[DFT (r2SCAN)] Tl2BaTe2 in R-3m, no. 166: formation energy from the elements = -1.1 eV per atom
[WC] Ag2ZnSiSSe3 in Cm, no. 8: mean atomic volume = 23 Å^3/atom
[r²SCAN+D4] GeTe in Cmcm, no. 63: mean atomic volume = 31 Å^3/atom [experimental value: GeTe (Fm-3m): volume = 27.27 Å³/atom (diffraction)]
[DFT (r2SCAN)] HfRuGe in P-6m2, no. 187: compression modulus = 187 GPa
[DFT (r2SCAN)] Cs2ZnCl2F3 in Cmmm, no. 65: density ρ = 4.183 g/cm³, average distance from each atom to its closest neighbor = 2.356 Å, a = 7.814 Å, unit-cell parameter b = 11.11 Å, unit cell dimension c = 4.198 Å, mean nearest-neighbor distance dNN(F) = 1.966 Å
[r²SCAN+U] ZnMnSnO4 in P4122: pressure coefficient of the band gap dE_g/dP = 8.7 meV/GPa, theoretical band-gap deformation potential dE_g/d ln V = -1.34 eV, theoretical direct band gap deformation potential ∂Eg,dir/∂ln V = -1.34 eV, d ln M/d ln V = 0.03, bulk modulus under hydrostatic loading = 154 GPa
[DFT (r2SCAN)] VCoNi14 in Amm2, no. 38: N_3d(EF) of V in states/(eV·V atom) = 0.89, N_3d(EF) of Co in states/(eV·Co atom) = 0.93, N_3d(EF) of Ni in states/(eV·Ni atom) = 1.06
[optB88-vdW] Cd2SeTe in P3m1: formation energy from the elements = -0.5 eV per atom
[DFT (r2SCAN)] Ga2AlN3 (100) in Imm2, no. 44: surface energy σ = 2.2 J/m^2
[HSE06 + SOC] PtSeS in P3m1, no. 156: ratio of electrical conductivity to relaxation time at 300 K without doping = 3.5e-05 ×10¹⁸ per Ω m s, ratio of electrical conductivity to relaxation time at 600 K without doping = 0.032 ×10¹⁸ per Ω m s, ratio of electrical conductivity to relaxation time at 900 K without doping = 0.43 ×10¹⁸ per Ω m s
[DFT (r2SCAN)] Fe4Rh4Pt5 in I4/m: mean atomic volume = 14 Å^3/atom
[MACE-MPA-0 (machine-learned potential)] NbNiAs in P-62m: min. optical phonon freq. at Γ (imag. as negative) = 84.42 1/cm
[DFT-PBEsol] InGa3AlAs2Sb3 in Cm, no. 8, at 1.5 GPa: mean atomic volume = 26 Å^3/atom
[r²SCAN+SOC] Cu2TlAlSe2S2 in P1, no. 1: E_mix (ref. Cu2TlAlSe4 and Cu2TlAlS4, both I-4) = 2.191 meV per atom
[r²SCAN+rVV10] La5Sb4As in I4/mmm, no. 139: ħω_p = 0.84 eV, r.m.s. Fermi speed = 3.57 ×10⁵ m/s, ρ0λ product = 271 ×10⁻¹⁶ Ω m², lowest Drude plasma frequency = 0.83 eV, ωp,max = 0.87 eV, ρλ along the most favorable axis = 261 ×10⁻¹⁶ Ω m²
[r²SCAN+rVV10 with dielectric-dependent hybrid r²SCAN band edges] F-43m CuI (110)/F-43m InAs (110) junction (remark: not checked against measurements): Ev(film) - Ev(substrate) = -0.37 eV, Ec(film) - Ec(substrate) = 2.28 eV
[r²SCAN+rVV10] amorphous 69.7HfO2–12.4Al2O3–9SiO2–9ZrO2 (mol%) (remark: a learned potential made the glass): harmonic lattice specific heat CV at 500 K = 0.403 J/(g K), harmonic lattice specific heat CV at 600 K = 0.419 J/(g K)
[r²SCAN+rVV10] Ba4Se2BrCl in P2/m, no. 10: reflectance at 450 nm = 4 %, reflectance at 550 nm = 1 %, reflectance at 633 nm = 19 %, reflectance at 650 nm = 31 %
[r²SCAN+D3(BJ)] C6H4S4 in P2_1/c, no. 14, at 6 GPa: mean atomic volume = 11 Å^3/atom [experimental value: C6H4S4 (P21/c) at ambient pressure: volume = 13.96 Å³/atom (150 K, diffraction)]
[r²SCAN+U] Ba4CrTa3O12 in Im-3m: μ_Cr = 2.30 Bohr magnetons, μ_Ta = -0.23 Bohr magnetons
[DFT (r2SCAN)] SrCo3Ga2 in P6/mmm: N_4d(EF) of Sr in states/(eV·Sr atom) = 0.45, N_3d(EF) of Co in states/(eV·Co atom) = 0.67, N_4s(EF) of Ga in states/(eV·Ga atom) = 0.025, N_4p(EF) of Ga in states/(eV·Ga atom) = 0.33
[vdW-DF3-opt2] Ca2MgTe3 in P-3m1, no. 164: elastic Debye temperature θD = 256.7 K
[WC] NaLiTiTeO6 in R3 (remark: doubtful): average electron effective mass = 1.11 m_e
[DFT-PBEsol] Y2FeAl4Ge2 in I4/mmm, no. 139, neutral Ge on the Al site, 36-atom cell, from the pure elements: defect formation enthalpy ΔHf = 0.1 eV
[DFT (r2SCAN)] Hf6Co5Ni in Immm: μ_Ni = -0.46 Bohr magnetons
[r²SCAN+rVV10] Sr3Bi2 in R-3c, no. 167: modulus of the bismuth nuclear quadrupole coupling e²Qq/h = 29.0 MHz, highest Bi NQR frequency = 4.84 MHz
[DFT (r2SCAN)] Sc10In3Sb3 in P-62m, no. 189: total spin moment (SOC included) = 1.36 μB per formula unit
[DFT (r2SCAN)] Li2Hg(HF2)F4 in C2/m, no. 12: formation energy relative to the convex hull = 4 meV per atom, cohesive energy per atom = 3.25 eV per atom, density ρ = 5.10 g/cm³, ΔEf with SOC = -2.133 eV per atom
[DFT (r2SCAN)] CaMg5S6 in C2/m: Fröhlich α (electrons) = 1.59, e⁻ polaron binding energy = 76 meV, polaron effective mass m*p (electron) = 0.60 m_e, αh = 2.46, hole polaron stabilization energy = 120 meV, polaron effective mass mp* (holes) = 1.7 m_e
[r²SCAN+rVV10] R-3m B13C2 (0001)/Fm-3m K2SiF6 (111): minimum interfacial distance = 2.84 Å, interfacial dipole energy = 0.36 eV
[optPBE-vdW] Nb5Cu in Cmmm, no. 65: electronic DOS in a window of about ±0.2 eV centered on the Fermi energy = 1.103 states/eV per atom
[DFT (r2SCAN)] B4TeO8 in C2/c, no. 15: vibrational Helmholtz energy A_vib at 50 K = 118 meV per atom, vibrational Helmholtz energy A_vib at 100 K = 118 meV per atom, vibrational Helmholtz energy A_vib at 200 K = 114 meV per atom, vibrational Helmholtz energy A_vib at 298 K = 106 meV per atom, vibrational Helmholtz energy A_vib at 600 K = 55 meV per atom, vibrational Helmholtz energy A_vib at 1000 K = -60 meV per atom